Cu2 S4 Sn1 [R-3m, No. 166] by DFT (r2SCAN) → cell volume per atom 19 Å³ per atom
wolframite-type magnesium tungsten oxide [P2/c, No. 13] by r2SCANh (remark: without LO-TO splitting) → top zone-centre optical mode 939 cm⁻¹ [experiment: highest zone-centre phonon = 916.8 cm⁻¹ (wolframite, single crystal, Raman scattering)]
Cs1 Ni1 O2 [Fd-3m, No. 227] by r2SCAN+U → maximum local magnetic moment 1.77 μB, saturation magnetization 0.00 T, energetic preference for ferromagnetism over the lowest-lying alternative ordering -491 meV per magnetic atom
Pm-3m YMg(100) on P-3m1 TiTe2(0001), fit 2 by r2SCAN+rVV10 → ideal work of separation (W_sep) 1.86 J/m², shortest interatomic distance across the interface 2.91 angstrom, contact potential difference Φ(film) − Φ(substrate) -1.97 eV
Au2 Cs3 Rb1 Sb2 [Pm, No. 6] by EV93 → average high-frequency dielectric constant 6.538, n_avg (long-wavelength limit, mean over directions) 2.557
PdPtS2 [Pmmm] by DFT (r2SCAN) → cell volume per atom 19 Å³ per atom
B6 Ta2 Ti1 [P6/mmm, No. 191] by DFT (r2SCAN) → optical dielectric constant (real part, 633 nm) -10, absorptive part ε2 of the complex permittivity for 633 nm light 17
F6 Fe1 Li1 [P42nm, No. 102] by r2SCAN+U → valence band edge splitting ΔEv between spin channels 0.25 eV, energy separation between the spin-up and spin-down conduction band minima 0.30 eV
Al1 Cu1 Gd1 [P-62m, No. 189] by DFT (r2SCAN) → ρλ product along the least favorable axis 25.3 ×10⁻¹⁶ Ω m², transport spin polarization -36 %
SrPdBi2 [P4/nmm] by r2SCAN+rVV10 → visible light transmission (VLT) through a 10 nm film 54 %, hyperbolic bandwidth 0.00 eV, average interband contribution to Im(ε) in the 800–2500 nm range 27
Lu1 Pt1 [Cmcm, No. 63] by r2SCAN+rVV10 → DOS near EF (about ±0.2 eV) 0.601 states/eV per atom, avg. Fermi velocity vF 5.294 10⁵ m/s
B4 Hf1 Ir3 [P63/m, No. 176] by DFT (r2SCAN) → Fermi-level density of states g(EF) in the presence of SOC 0.29 per eV per atom, atomisation energy per atom including spin-orbit effects 6.79 eV per atom
CsInTe [P3m1] by DFT (r2SCAN) → average high-frequency dielectric constant 6.398, n_avg (long-wavelength limit, mean over directions) 2.530
Ca3 Lu8 O16 Sr1 [Pmc21, No. 26] by DFT (r2SCAN) → magnetic moment 0.0 μB/atom
ordered Mg0.75Zn0.25Se [Pmn21, No. 31] by r2SCAN+rVV10 → cell volume per atom 25 Å³ per atom
C11H11CdNO5 [P-1, No. 2] by r2SCAN+rVV10 → electric field gradient Vzz at N -7.09 ×10²¹ V/m², N quadrupolar asymmetry parameter ηQ 0.11, magnitude of the N quadrupole coupling constant 3.50 MHz, N NQR frequency ν_NQR (highest line) 2.72 MHz, electric field gradient Vzz at Cd -5.34 ×10²¹ V/m², Cd quadrupolar asymmetry parameter ηQ 0.90
Al2 As1 In4 P5 [P3m1, No. 156] by HSE12s → theoretical electronic band gap 1.5 eV
Ir4 La1 Sc1 [F-43m, No. 216] by DFT (r2SCAN) → optical dielectric constant (real part, 633 nm) -18, absorptive part ε2 of the complex permittivity for 633 nm light 39
In5Al3As5Sb3 [R3m] by DFT (r2SCAN) → ΔHf -0.3 eV per atom
Ce1 Cl1 O4 V1 [C2/m, No. 12] by DFT (r2SCAN) → energy above hull (E_hull) 0.0 meV/atom, atomisation energy per atom 5.92 eV per atom, crystallographic density Dx 4.15 g cm⁻³
Ba6 F26 Zn7 [C2/m, No. 12] by hybrid DFT (HSE06) → theoretical direct gap Eg^dir 7.16 eV
Ca2 Cl1 O3 Sc1 [P4/nmm, No. 129], on the lattice of Sr2ScO3Cl by M06 → theoretical electronic band gap 6.0 eV
In2 Ni3 W1 [P4/mmm, No. 123], on the lattice of WNi3Mg2 by DFT (r2SCAN) (remark: without LO-TO splitting) → top zone-centre optical mode 255 cm⁻¹
Si(110) [Fd-3m] on Gd2O3(110) [Ia-3] by r2SCAN+rVV10 → ideal work of separation (W_sep) 2.04 J/m², shortest interatomic distance across the interface 1.71 angstrom, interfacial dipole energy 3.53 eV
Ag6 Zn7 [R-3m, No. 166] by DFT (r2SCAN) → plasma energy 5.25 eV, rms Fermi velocity ⟨v_F²⟩^(1/2) 8.59 ×10⁵ m/s, bulk resistivity × electron mean free path 16.4 ×10⁻¹⁶ Ω m², minimum plasma frequency 4.46 eV, largest principal plasma frequency 5.61 eV, ρ0λ along the best axis 14.8 ×10⁻¹⁶ Ω m²
SrIrF6·2H2O [P21/c, No. 14] by DFT (r2SCAN) → K/G 2.20, vl 3.00 km s⁻¹, shear sound velocity 1.60 km s⁻¹, Debye sound velocity vD 1.78 km s⁻¹, θD 235 K, κL,min 0.67 W/(m K)
Al1 S1 Te1 [P21/c, No. 14] by DFT-PBEsol → ΔHf -0.6 eV per atom
Ga1 N1 Ni1 Sc1 [P4/nmm, No. 129] by DFT (r2SCAN) → electric field gradient Vzz at Sc 0.72 ×10²¹ V/m², Sc quadrupolar asymmetry parameter ηQ 0.00, magnitude of the Sc quadrupole coupling constant 3.86 MHz, Sc NQR frequency ν_NQR (highest line) 0.826 MHz, electric field gradient Vzz at Ni 3.49 ×10²¹ V/m², Ni quadrupolar asymmetry parameter ηQ 0.00
Al1 C1 N1 Si1 [R3m, No. 160], temperature: 300 by DFT (r2SCAN) → lattice contribution to the thermal conductivity at 300 K, maximized over direction (Boltzmann equation, r2SCAN functional) 278.69 W/(m K), Tr(κL)/3 of the isotopically pure material at 300 K (BTE, r2SCAN functional) 268.82 W/(m K), Γ_4ph/Γ_total of heat-carrying phonons at 300 K (r2SCAN, BTE) 1.5 %, phonon mean-free-path at a normalised accumulated thermal conductivity of 0.5 at 300 K (Peierls–Boltzmann equation, r²SCAN) 236.1 nm, κ_lat along the a axis at 300 K from the phonon Boltzmann equation in r2SCAN 278.69 W/(m K), r2SCAN lattice thermal conductivity κL in the b direction at 300 K from the phonon Boltzmann equation 278.69 W/(m K)
C13H23N3O3 [P1, No. 1] by hybrid DFT (HSE06) → theoretical direct gap Eg^dir 6.20 eV, bandgap calculated with spin–orbit coupling (SOC) 6.12 eV
B2 Ga1 Pt9 Y3 [P-3m1, No. 164] by DFT (r2SCAN) → plasma energy 2.12 eV, rms Fermi velocity ⟨v_F²⟩^(1/2) 4.47 ×10⁵ m/s, bulk resistivity × electron mean free path 52.4 ×10⁻¹⁶ Ω m², minimum plasma frequency 1.98 eV, largest principal plasma frequency 2.37 eV, ρ0λ along the best axis 40.6 ×10⁻¹⁶ Ω m²
ordered LaMg0.5Zn0.5 [P4/mmm, No. 123] by DFT (r2SCAN) → CIELAB lightness L* 82, a* 2, CIELAB yellow-blue coordinate b* -2, C* (CIELAB color) 3